K5PuF9 (space group Cmc21) by r2SCAN+U → Pu atomic magnetic moment μ(Pu) 3.56 μ_B
Ti$_{4}$Fe$_{3}$Pt (space group P4/mmm, #123) by DFT (r2SCAN) → Ti atomic magnetic moment μ(Ti) -0.67 μ_B, Pt atomic magnetic moment μ(Pt) 0.14 μ_B
ScMn$_{4}$B$_{4}$ (space group P4$_{2}$/n, #86) by DFT (r2SCAN) → Sc atomic magnetic moment μ(Sc) -0.10 μ_B, Mn atomic magnetic moment μ(Mn) 1.29 μ_B, B atomic magnetic moment μ(B) -0.08 μ_B
KAm2F8 (space group C2/m) by DFT (r2SCAN) → Am atomic magnetic moment μ(Am) 5.01 μ_B
MnFeCoAl (space group F$\bar{4}$3m, #216) by DFT (r2SCAN) → Mn atomic magnetic moment μ(Mn) 3.19 μ_B, Fe atomic magnetic moment μ(Fe) -1.58 μ_B, Co atomic magnetic moment μ(Co) 1.43 μ_B [observed: MnFeCoAl (alloy, F-43m): ordered moment 0.77 μB (for Co, 295 K, XMCD sum rules)]